Computed values

compound & space group & system & observed & theory & remark & result \\
\hline
C$_{25}$H$_{32}$F$_6$NO$_2$PRu & P1, #1 & - & - & r2SCAN+rVV10 & - & E above hull 112 meV atom⁻¹; cohesive energy of the solid 4.76 eV/atom; theoretical density 1.74 g/cm³ \\
K2PuI4Br2 & C2/m & - & - & r2SCAN+U & - & formation energy -1.52 eV/atom \\
CsInNpCl$_6$ & P312, #149 & - & - & HSE06 & - & theoretical electronic band gap 2.36 eV \\
Heusler LuNi2Sn & Fm-3m & - & - & r²SCAN & metallic, and in good metals electrons carry most of the heat & K/μ 2.87; compressional wave velocity 4.25 km s⁻¹; transverse sound velocity 2.08 km s⁻¹; average speed of sound 2.33 km s⁻¹; Debye temp. 276 K; amorphous limit of the lattice thermal conductivity 0.74 W/mK \\
Yb$_3$InN$_2$ & P6$_3$/mmc, #194 & - & - & PET-OMat-S (machine-learned potential) & doubtful: it relaxed to a cell whose proportions differ from the given one's by over 8% & cell volume per atom 17.7 A^3/atom \\
C$_{18}$H$_8$Ag$_3$N$_3$O$_3$ & C2/c, #15 & - & - & r2SCAN+rVV10 & - & number of 2p electrons per nitrogen atom in filled states 3.0; centre of gravity of the occupied N 2p states with respect to the top of the valence band -5.00 eV; number of 1s electrons per hydrogen atom in filled states 0.7; centre of gravity of the occupied H 1s states with respect to the top of the valence band -6.20 eV \\
CdZn$_2$S$_3$ & I-4m2, #119 & (001) biaxial strain, ε = +3% & - & vdW-DF-cx & - & cell volume per atom 22.1 A^3/atom \\
LaSi & Cmcm & - & LaSi (Pnma): band gap = 0 eV (a metal, no gap) & HISS+SOC & - & theoretical electronic band gap 0.00 eV \\